First-principles data

Crystal	Symmetry	Case	Method	Result	measured
PtRe	Pmma, #51	-	PET-OMAD-S (machine-learned potential)	lowest optical phonon at the zone centre (negative if imaginary) 82.70 cm⁻¹; mean linear thermal expansion coefficient at 300 K 6.986 10⁻⁶/K; mean Grüneisen parameter at 300 K 2.466; heat capacity at constant pressure at 300 K 48.74 J/(mol K); entropy at 298.15 K 73.22 J/(mol K)	-
CdKSb	P4/nmm, #129	-	PBEsol	lowest optical phonon at the zone centre (negative if imaginary) 37.28 cm⁻¹; mean linear thermal expansion coefficient at 300 K 24.19 10⁻⁶/K; thermal expansion coefficient across the c axis at 300 K 23.02 10⁻⁶/K; thermal expansion coefficient along the c axis at 300 K 26.55 10⁻⁶/K; mean Grüneisen parameter at 300 K 1.381; heat capacity at constant pressure at 300 K 75.63 J/(mol K)	-
AsFeNa	P4/nmm, #129	-	PBEsol	lowest optical phonon at the zone centre (negative if imaginary) 137.8 cm⁻¹; mean linear thermal expansion coefficient at 300 K 15.46 10⁻⁶/K; mean Grüneisen parameter at 300 K 0.977; heat capacity at constant pressure at 300 K 70.92 J/(mol K); entropy at 298.15 K 88.11 J/(mol K)	-
alpha-Bi	-	at p = 1 GPa	PET-OMAD-S (machine-learned potential)	lowest optical phonon at the zone centre (negative if imaginary) 59.99 cm⁻¹; mean linear thermal expansion coefficient at 300 K 9.321 10⁻⁶/K; mean Grüneisen parameter at 300 K 0.875; heat capacity at constant pressure at 300 K 24.84 J/(mol K); entropy at 298.15 K 54.37 J/(mol K)	Bi (R-3m) at ambient pressure: linear thermal expansion coefficient 13.4 10⁻⁶/K (polycrystal, 298 K, CRC Handbook value), Grüneisen parameter 1.12 (from cV/beta extrapolated to 0 K), heat capacity 25.9 J/(mol K) (293 K, listed as c_v), standard entropy 56.74 J/(mol K) (298.15 K)
AsIn2P	P-4m2, #115	-	PET-OMAD-S (machine-learned potential)	lowest optical phonon at the zone centre (negative if imaginary) 57.96 cm⁻¹; mean linear thermal expansion coefficient at 300 K 4.720 10⁻⁶/K; mean Grüneisen parameter at 300 K 0.581; heat capacity at constant pressure at 300 K 93.16 J/(mol K); entropy at 298.15 K 143.12 J/(mol K)	-
BeMgTe3Zn	P3m1, #156	-	PET-OMAD-S (machine-learned potential)	lowest optical phonon at the zone centre (negative if imaginary) 34.94 cm⁻¹; mean linear thermal expansion coefficient at 300 K 7.620 10⁻⁶/K; thermal expansion coefficient across the c axis at 300 K 7.814 10⁻⁶/K; thermal expansion coefficient along the c axis at 300 K 7.231 10⁻⁶/K; mean Grüneisen parameter at 300 K 0.751; heat capacity at constant pressure at 300 K 138.36 J/(mol K)	-
wurtzite InP	-	-	PBEsol	lowest optical phonon at the zone centre (negative if imaginary) 51.45 cm⁻¹; mean linear thermal expansion coefficient at 300 K 4.239 10⁻⁶/K; thermal expansion coefficient across the c axis at 300 K 4.117 10⁻⁶/K; thermal expansion coefficient along the c axis at 300 K 4.481 10⁻⁶/K; mean Grüneisen parameter at 300 K 0.571; heat capacity at constant pressure at 300 K 45.34 J/(mol K)	InP (F-43m): Grüneisen parameter 0.6 (high-temperature value, thermal expansion); InP (cubic, F-43m): linear thermal expansion coefficient 4.5 10⁻⁶/K, heat capacity 45.44 J/(mol K); InP (sphalerite, F-43m): linear thermal expansion coefficient 4.6 10⁻⁶/K (300 K); InP (zinc blende, F-43m): linear thermal expansion coefficient 4.55 10⁻⁶/K (300 K)
FeNbSb	F-43m, #216	at p = 6 GPa	PET-OMAD-S (machine-learned potential)	lowest optical phonon at the zone centre (negative if imaginary) 217.6 cm⁻¹; mean linear thermal expansion coefficient at 300 K 6.746 10⁻⁶/K; mean Grüneisen parameter at 300 K 1.733; heat capacity at constant pressure at 300 K 69.12 J/(mol K); entropy at 298.15 K 83.76 J/(mol K)	FeNbSb (F-43m) at ambient pressure: linear thermal expansion coefficient 8 10⁻⁶/K (powder, 300 to 1073 K, high-temperature XRD in He)
Ga2InP3	P3m1, #156	-	PET-OMAD-S (machine-learned potential)	lowest optical phonon at the zone centre (negative if imaginary) 50.24 cm⁻¹; mean linear thermal expansion coefficient at 300 K 3.942 10⁻⁶/K; thermal expansion coefficient across the c axis at 300 K 3.574 10⁻⁶/K; thermal expansion coefficient along the c axis at 300 K 4.677 10⁻⁶/K; mean Grüneisen parameter at 300 K 0.503; heat capacity at constant pressure at 300 K 133.74 J/(mol K)	-
GaInN2	P3m1, #156	-	PBEsol	lowest optical phonon at the zone centre (negative if imaginary) 105.8 cm⁻¹; mean linear thermal expansion coefficient at 300 K 4.248 10⁻⁶/K; thermal expansion coefficient across the c axis at 300 K 4.985 10⁻⁶/K; thermal expansion coefficient along the c axis at 300 K 2.773 10⁻⁶/K; mean Grüneisen parameter at 300 K 0.835; heat capacity at constant pressure at 300 K 75.80 J/(mol K)	-
hcp Re	-	-	PET-OMAD-S (machine-learned potential)	lowest optical phonon at the zone centre (negative if imaginary) 113.8 cm⁻¹; mean linear thermal expansion coefficient at 300 K 6.849 10⁻⁶/K; thermal expansion coefficient across the c axis at 300 K 4.381 10⁻⁶/K; thermal expansion coefficient along the c axis at 300 K 11.79 10⁻⁶/K; mean Grüneisen parameter at 300 K 2.475; heat capacity at constant pressure at 300 K 24.47 J/(mol K)	linear thermal expansion coefficient 6.8 10⁻⁶/K (hcp), linear thermal expansion coefficient 6.7 10⁻⁶/K (hcp (A3), in the basal plane, 293 to 773 K), linear thermal expansion coefficient 6.25 10⁻⁶/K (along c, 293 to 1200 K), Grüneisen parameter 2.44, heat capacity 25.7 J/(mol K) (hexagonal, 298 K)
marcasite-type FeSe2	-	-	PBEsol	lowest optical phonon at the zone centre (negative if imaginary) 149.5 cm⁻¹; mean linear thermal expansion coefficient at 300 K 8.496 10⁻⁶/K; mean Grüneisen parameter at 300 K 1.512; heat capacity at constant pressure at 300 K 68.25 J/(mol K); entropy at 298.15 K 76.53 J/(mol K)	heat capacity 72.9 J/(mol K) (298 K), standard entropy 86.79 J/(mol K) (298.15 K, quoted from a thermodynamic data assessment)
CaMg2Bi2	P-3m1	at 1 GPa	PET-OMAD-S (machine-learned potential)	lowest optical phonon at the zone centre (negative if imaginary) 60.92 cm⁻¹; mean linear thermal expansion coefficient at 300 K 16.06 10⁻⁶/K; thermal expansion coefficient across the c axis at 300 K 13.79 10⁻⁶/K; thermal expansion coefficient along the c axis at 300 K 20.61 10⁻⁶/K; mean Grüneisen parameter at 300 K 1.401; heat capacity at constant pressure at 300 K 121.55 J/(mol K)	-
AsGa3P2	I-4m2, #119	-	PBEsol	lowest optical phonon at the zone centre (negative if imaginary) 79.17 cm⁻¹; mean linear thermal expansion coefficient at 300 K 5.446 10⁻⁶/K; mean Grüneisen parameter at 300 K 0.728; heat capacity at constant pressure at 300 K 134.46 J/(mol K); entropy at 298.15 K 171.12 J/(mol K)	-
MoW2	I4/mmm, #139	-	PBEsol	lowest optical phonon at the zone centre (negative if imaginary) 149.8 cm⁻¹; mean linear thermal expansion coefficient at 300 K 4.613 10⁻⁶/K; thermal expansion coefficient across the c axis at 300 K 4.615 10⁻⁶/K; thermal expansion coefficient along the c axis at 300 K 4.608 10⁻⁶/K; mean Grüneisen parameter at 300 K 1.699; heat capacity at constant pressure at 300 K 71.97 J/(mol K)	-
cubic Cl2Sr	-	at p = 0.5 GPa	PBEsol	lowest optical phonon at the zone centre (negative if imaginary) 146.1 cm⁻¹; mean linear thermal expansion coefficient at 300 K 21.25 10⁻⁶/K; mean Grüneisen parameter at 300 K 1.771; heat capacity at constant pressure at 300 K 74.31 J/(mol K); entropy at 298.15 K 112.44 J/(mol K)	Cl2Sr (Fm-3m) at ambient pressure: linear thermal expansion coefficient 24.2 10⁻⁶/K (300 K, cast, smoothed values, fused quartz push-rod dilatometry), standard entropy 117 J/(mol K) (298 K); Cl2Sr (α, Fm-3m) at ambient pressure: heat capacity 18.07 cal/(mol K) (298 K)
AsNb	I41md, #109	-	PBEsol	lowest optical phonon at the zone centre (negative if imaginary) 150.3 cm⁻¹; mean linear thermal expansion coefficient at 300 K 6.215 10⁻⁶/K; mean Grüneisen parameter at 300 K 1.487; heat capacity at constant pressure at 300 K 45.94 J/(mol K); entropy at 298.15 K 53.62 J/(mol K)	heat capacity 46.08 J/(mol K) (Weyl semimetal phase, single crystal, 300 K, thermal relaxation calorimetry)
AlIn2P2As	I-4m2	-	PBEsol	lowest optical phonon at the zone centre (negative if imaginary) 55.30 cm⁻¹; mean linear thermal expansion coefficient at 300 K 4.153 10⁻⁶/K; mean Grüneisen parameter at 300 K 0.562; heat capacity at constant pressure at 300 K 135.06 J/(mol K); entropy at 298.15 K 185.34 J/(mol K)	-
delta-Al3Ni2	P-3m1, #164	-	PBEsol	lowest optical phonon at the zone centre (negative if imaginary) 202.4 cm⁻¹; mean linear thermal expansion coefficient at 300 K 9.869 10⁻⁶/K; thermal expansion coefficient across the c axis at 300 K 10.61 10⁻⁶/K; thermal expansion coefficient along the c axis at 300 K 8.387 10⁻⁶/K; mean Grüneisen parameter at 300 K 1.552; heat capacity at constant pressure at 300 K 111.95 J/(mol K)	-
fluorite-type PtSn2	Fm-3m, #225	-	PET-OMAD-S (machine-learned potential)	lowest optical phonon at the zone centre (negative if imaginary) 128.4 cm⁻¹; mean linear thermal expansion coefficient at 300 K 12.75 10⁻⁶/K; mean Grüneisen parameter at 300 K 1.961; heat capacity at constant pressure at 300 K 74.64 J/(mol K); entropy at 298.15 K 132.69 J/(mol K)	-
B20 FeSi	-	at p = 12 GPa	PBEsol	lowest optical phonon at the zone centre (negative if imaginary) 223.8 cm⁻¹; mean linear thermal expansion coefficient at 300 K 5.577 10⁻⁶/K; mean Grüneisen parameter at 300 K 1.525; heat capacity at constant pressure at 300 K 40.30 J/(mol K); entropy at 298.15 K 33.96 J/(mol K)	FeSi (P213) at ambient pressure: linear thermal expansion coefficient 13 10⁻⁶/K (298 K), heat capacity 11.4 cal/(mol K) (298 K), standard entropy 44.7 J/(mol K) (298 K)
LiIrGa2	Fm-3m	at 6 GPa	PBEsol	lowest optical phonon at the zone centre (negative if imaginary) 167.3 cm⁻¹; mean linear thermal expansion coefficient at 300 K 10.06 10⁻⁶/K; mean Grüneisen parameter at 300 K 1.768; heat capacity at constant pressure at 300 K 92.32 J/(mol K); entropy at 298.15 K 125.56 J/(mol K)	-
Mo2NbW	Cmmm, #65	-	PET-OMAD-S (machine-learned potential)	lowest optical phonon at the zone centre (negative if imaginary) 96.65 cm⁻¹; mean linear thermal expansion coefficient at 300 K 5.168 10⁻⁶/K; mean Grüneisen parameter at 300 K 1.511; heat capacity at constant pressure at 300 K 94.24 J/(mol K); entropy at 298.15 K 122.12 J/(mol K)	-
Co4GeSi3	R3, #146	-	PET-OMAD-S (machine-learned potential)	lowest optical phonon at the zone centre (negative if imaginary) 172.3 cm⁻¹; mean linear thermal expansion coefficient at 300 K 9.634 10⁻⁶/K; mean Grüneisen parameter at 300 K 1.864; heat capacity at constant pressure at 300 K 176.64 J/(mol K); entropy at 298.15 K 179.60 J/(mol K)	-